{"formula": "Sn2TiS6", "sg": "C2/m", "case": "on the lattice of Sn2TiSe6", "xc": "HISS+SOC", "calculated electronic band gap [eV]": 1.0}
{"formula": "orthorhombic YbEr2Se4", "sg": "Pnma, No. 62", "xc": "r2SCAN+rVV10", "mean Er Bader volume [Å³]": 15.5, "mean Yb Bader volume [Å³]": 16.7, "mean Se Bader volume [Å³]": 32.5}
{"formula": "tetragonal NbRhO4", "sg": "I4_1md, No. 109", "xc": "r2SCAN", "ordinary index of refraction no (E ⊥ c)": 2.923, "refractive index nc (E ∥ c)": 2.966}
{"formula": "rhombohedral SnRh6Ba2As", "sg": "R-3, No. 148", "xc": "r2SCAN", "remark": "metallic, and in good metals electrons carry most of the heat", "Pugh ratio (K/G)": 3.58, "vl [km s⁻¹]": 4.25, "transverse wave speed cT [km s⁻¹]": 1.92, "average elastic wave velocity vm [km s⁻¹]": 2.16, "TD [K]": 233, "minimum lattice contribution to the thermal conductivity [W/(m·K)]": 0.59}
{"formula": "rhombohedral InSbTe3", "sg": "R3m, No. 160", "xc": "rev-vdW-DF2", "vacuum level difference across the freestanding monolayer [eV]": 0.36}
{"formula": "TaW2Mo8", "sg": "C2/m", "case": "(001) surface, 11.9 Å film", "xc": "PBEsol", "surface energy γ [J/m²]": 3.6}
{"formula": "monoclinic RuPbCl6", "sg": "C2/m, No. 12", "xc": "HSE06", "calculated smallest direct gap [eV]": 1.77}
{"formula": "rhombohedral PdSrF6", "sg": "R-3m, No. 166", "xc": "r2SCAN", "electron band mass [mₑ]": 2.30}
{"formula": "Cs2TaNiSe4", "sg": "C2/c", "xc": "r2SCAN+rVV10", "E_hull [meV atom⁻¹]": 9, "energy of cohesion [eV/atom]": 4.32, "volumetric mass density [g/cm3]": 5.22, "DFT+SOC formation energy [eV/atom]": -1.113}
{"formula": "K2S3", "sg": "Cmc21", "case": "K migration by the vacancy mechanism, charge: 1, path: the easiest that leads in all three directions", "xc": "r2SCAN+rVV10 on a learned potential's paths", "migration energy for three-dimensional diffusion [eV]": 0.61}
{"formula": "orthorhombic LiNa2Br3", "sg": "Immm, No. 71", "xc": "r2SCAN+rVV10", "shortest Li–Br bond length [Å]": 2.78, "shortest Na–Br bond length [Å]": 2.89}
{"formula": "monoclinic LaInRb2S4", "sg": "P2/m, No. 10", "xc": "HSE06", "calculated electronic band gap [eV]": 2.2}
{"formula": "rhombohedral BiAgP2Se6", "sg": "R-3, No. 148", "xc": "r2SCAN+rVV10", "root-mean-square displacement of Ag along one axis at 298 K [Å]": 0.265, "root-mean-square displacement of Bi along one axis at 298 K [Å]": 0.152, "root-mean-square displacement of P along one axis at 298 K [Å]": 0.140, "root-mean-square displacement of Se along one axis at 298 K [Å]": 0.163}
{"formula": "tetragonal BiNbTi2", "sg": "P4_2/mmc, No. 131", "xc": "r2SCAN+rVV10", "remark": "with spin-orbit coupling", "energy relative to competing phases [meV atom⁻¹]": 72}
{"formula": "wurtzite AlN", "case": "complex formed by S substituting for N and a native N interstitial (S_{N}–N_{i})", "xc": "r2SCAN", "remark": "the host may rearrange around S_N–N_i(+2)", "(2+/+) charge transition level above the VBM [eV]": 0.63}
{"formula": "Ir3Se8", "sg": "R-3", "xc": "HSE06", "N(E) within ~0.4 eV of EF [states/eV per atom]": 0.281}
{"formula": "cubic TaCa6O8", "sg": "Fm-3m, No. 225", "case": "Sb substituting for Ca (SbCa), with 8.33% antimony", "xc": "HSE06", "N(E) within ~0.4 eV of EF [states/eV per atom]": 0.069}
{"formula": "tetragonal Au2Ag2Ba", "sg": "I4/mmm, No. 139", "xc": "r2SCAN", "ħω_p (intraband, unscreened) [eV]": 4.60, "minimum Drude plasma frequency over polarization directions [eV]": 4.35, "position of the lowest plasmon resonance [eV]": 7.08, "plasmonic quality factor −ε1/ε2 at 633 nm": 0.30, "αs (opaque sample) [%]": 37, "daylight transmission at 10 nm thickness [%]": 42}
{"formula": "SnGe7Te8", "sg": "R3m", "xc": "GW (G0W0@r2SCAN)", "calculated electronic band gap [eV]": 0.6}
{"formula": "CaCdInCl5", "sg": "C2/c", "xc": "r2SCAN+rVV10", "Vzz at the In nucleus [×10²¹ V/m²]": 6.42, "asymmetry parameter η of the In EFG tensor": 0.35, "modulus of the indium nuclear quadrupole coupling e²Qq/h [MHz]": 120, "highest In NQR frequency [MHz]": 19.8}
{"formula": "trigonal Ga2Mn3TiC2", "sg": "P3m1, No. 156", "xc": "r2SCAN", "Fermi-level density of states [per eV per atom]": 0.34}
{"formula": "Fm-3m Ir(110)/Fm-3m HfN(100) interface, lattice match 2", "xc": "r2SCAN+rVV10", "ideal work of separation (W_sep) [J/m²]": 4.13, "minimum interfacial distance [Å]": 2.12, "work function of Ir minus that of HfN [eV]": 2.96}
{"formula": "rhombohedral CaGeS3O12", "sg": "R3c, No. 161", "xc": "r2SCAN", "root-mean-square displacement of Ca along one axis at 298 K [Å]": 0.094, "root-mean-square displacement of Ge along one axis at 298 K [Å]": 0.070, "root-mean-square displacement of S along one axis at 298 K [Å]": 0.077, "root-mean-square displacement of O along one axis at 298 K [Å]": 0.113}
{"formula": "hexagonal La2O2Se", "sg": "P6_3/mmc, No. 194", "case": "at a temperature of 600 K", "xc": "r2SCAN", "a-axis κph within one 100 nm crystallite [W/(m·K)]": 3.6, "intragranular κ_lat along the b axis (grain size 100 nm) [W/(m·K)]": 3.6, "intragrain lattice thermal conductivity along c for a grain size of 100 nm [W/(m·K)]": 2.4}
{"formula": "triclinic C24H22CuN4O8", "sg": "P-1, No. 2", "xc": "r2SCAN+rVV10", "electron effective mass mn* (density of states) [mₑ]": 13, "conduction band effective density of states Nc at 300 K [cm⁻³]": 1.2e+21, "CB1–CB2 separation within the CBM spin channel [eV]": 0.93, "energy separation to the opposite-spin conduction band minimum [eV]": 0.93, "hole density-of-states effective mass [mₑ]": 12, "valence-band effective DOS at 300 K [cm⁻³]": 1e+21}
{"formula": "orthorhombic IrRu3O8", "sg": "Immm, No. 71", "xc": "HSE06", "conduction-band effective mass along the lightest axis [mₑ]": 0.38, "electron effective mass mn* (density of states) [mₑ]": 1.3, "conduction band effective density of states Nc at 300 K [cm⁻³]": 3.6e+19, "hole eff. mass [mₑ]": 0.61, "smallest principal hole effective mass [mₑ]": 0.34, "largest principal hole effective mass [mₑ]": 1.1}
{"formula": "hexagonal Nb2TeSe3", "sg": "P-6m2, No. 187", "xc": "r2SCAN+rVV10", "volume per atom [Å³/atom]": 24}
{"formula": "2H-TaSe2", "sg": "P63/mmc", "xc": "r2SCAN+D3(BJ)", "volume per atom [Å³/atom]": 22, "measured": "volume 21.58 Å³/atom (diffraction)"}
{"formula": "tetragonal MoSrO4", "case": "(112) surface, O termination above O", "xc": "r2SCAN", "surface energy γ [J/m²]": 0.6}
{"formula": "triclinic K2Mg[B6O7(OH)6]2·4H2O", "sg": "P-1, No. 2", "xc": "r2SCAN", "elastic constant C24 [GPa]": 4.5, "elastic constant C25 [GPa]": -5.1, "elastic constant C26 [GPa]": 0.0, "elastic constant C34 [GPa]": -0.7, "elastic constant C35 [GPa]": -13.0, "elastic constant C36 [GPa]": 3.2}
{"formula": "Fe2UO6", "sg": "P-31m", "case": "(10-11) surface", "xc": "r2SCAN", "surface energy γ [J/m²]": 1.0}
{"formula": "3R-RhCuO2", "xc": "r2SCAN", "shear modulus G [GPa]": 48.7, "Young's modulus [GPa]": 134, "Poisson's ratio σ": 0.38, "volumetric mass density [g/cm3]": 7.04, "bulk modulus −V(∂P/∂V) [GPa]": 173, "AU": 1.8}